## Nd3ReO7 [Cmcm]
DFT-r2SCAN results
average volume per atom: 14.0 Å^3/atom
measured: volume = 13.95 Å³/atom (diffraction)

## Y3Pd3Cu [Imm2]
DFT-r2SCAN results
optical absorption per unit volume of a small spherical particle in water between 400 and 700 nm: 20 μm²/μm³
optical absorption per unit volume of a small spherical particle in water between 700 and 1350 nm: 6.0 μm²/μm³

## La3Ag2Zn2Si4 [Immm]
DFT-r2SCAN results
reflectance (λ = 450 nm): 50 %
reflectance (λ = 550 nm): 51 %
reflectance (λ = 633 nm): 50 %
reflectance (λ = 650 nm): 49 %

## chalcopyrite BeSnAs2, As_i center, growth conditions most conducive to defect formation
r2SCAN with HSE06 band edges results
E_f(q = +3, EF = E_VBM): 3.48 eV
E_f(q = +2, EF = E_VBM): 3.14 eV
E_f(q = +1, EF = E_VBM): 3.16 eV
E_f(q = 0, EF = E_VBM): 3.41 eV
E_f(q = -1, EF = E_VBM): 4.08 eV
E_f(q = -3, EF = E_VBM): 7.56 eV

## C12H17OP [P21]
r2SCAN+rVV10 results
calculated electronic band gap: 4.05 eV

## RhIrPt6 [P4/mmm]
DFT-r2SCAN results
principal component of the electric field gradient at the rhodium site: -0.70 ×10²¹ V/m²
asymmetry parameter η of the Rh EFG tensor: 0.00

## CrMnFe2 [F-43m]
DFT-r2SCAN results
density of states at the Fermi level: 0.38 per eV per atom

## Nb2Mo [I4/mmm]
DFT-r2SCAN results
a: 3.230 Å
length of lattice vector c: 9.840 Å
mass density: 9.112 g/cm3
avg. NN distance rNN: 2.777 Å

## hexagonal La2O3 [P-3m1]
DFT-r2SCAN results
electron polaron coupling constant α: 3.37
electron-polaron binding energy Eb: 218 meV
average longitudinal optical (LO) phonon energy: 62 meV

## LaNiRhGaSn [P4/nmm]
DFT-r2SCAN results
average QTAIM atomic volume of La: 22.1 Å³
average QTAIM atomic volume of Ni: 16.3 Å³
average QTAIM atomic volume of Rh: 22.6 Å³
average QTAIM atomic volume of Ga: 15.4 Å³
average QTAIM atomic volume of Sn: 22.6 Å³

## BaZn3V2O8(OH)2 [R-3m]
DFT-r2SCAN results
heat of formation: -2.18 eV per atom

## IrAsSe [Pca21]
r2SCAN + SOC results
undoped conductivity σ along lattice vector a divided by scattering time τ at 900 K: 0.0018 ×10¹⁸ per Ω m s
conductivity-to-relaxation-time ratio (undoped, b direction, 900 K): 0.0016 ×10¹⁸ per Ω m s
undoped electrical conductivity over relaxation time along the c axis at 900 K: 0.0019 ×10¹⁸ per Ω m s

## La2NBr2F [Ibam]
DFT-HSE06 results
calculated electronic band gap: 3.87 eV

## Ce3O4Br [Cmcm]
DFT-HSE06 results
calculated Eg (direct): 2.85 eV

## Sr4AlNbO8 [P21/c]
DFT-r2SCAN results
remark: without LO-TO splitting
top zone-centre optical mode: 815 1/cm

## SrAuGa2Al [Imm2]
DFT-r2SCAN results
electronic density of states N(EF) with SO coupling: 0.32 per eV per atom

## YScIr2 [P4/mmm]
DFT-r2SCAN results
electronic density of states N(EF) with SO coupling: 0.29 per eV per atom
SOC-corrected cohesive energy: 6.16 eV per atom

## BaPt2Zn2 [I4/mmm]
DFT-r2SCAN results
interband ε2 at 0.5 eV: 50
interband ε2 at 0.75 eV: 29
interband ε2 at 1 eV: 21
interband ε2 at 1.25 eV: 20
interband ε2 at 1.5 eV: 19
interband ε2 at 2 eV: 13

## AgSc(SO4)2 [C2/m], (1 1 0) facet, O termination above S and O, from the bulk band edges
DFT-HSE06 results
surface ionization energy: 9.85 eV

## CeHg2F8 [I-42m]
DFT-r2SCAN results
E_hull: 29 meV atom⁻¹
E_coh per atom: 3.75 eV per atom
mass density: 6.80 g/cm3
formation energy per atom including spin-orbit coupling: -2.659 eV per atom

## BaCa4Se5 [C2/m]
r2SCAN+rVV10 and r2SCAN results
frequency of the strongest IR mode: 172 1/cm
IIR of the strongest band: 625 km/mol
total integrated IR intensity: 2797 km/mol
highest polar LO phonon frequency: 254 1/cm

## Na2Mn3O7 [P-1]
r2SCAN+U results
remark: without scattering by spins
r2SCAN+U BTE mean phonon thermal conductivity at 300 K neglecting phonon-isotope scattering: 7.91 W/mK

## HfTiSSe2Te [Pm]
HSE06+D3(BJ) results
remark: doubtful: it includes the strain energy of another functional's geometry
heat of formation: -1.33 eV per atom

## YNiAl4Ge2 [R-3m], Vac_Y^{×} center, Y-rich regime
DFT-r2SCAN results
E_f (unrelaxed): 4.27 eV
net moment change: 0.0 μ_B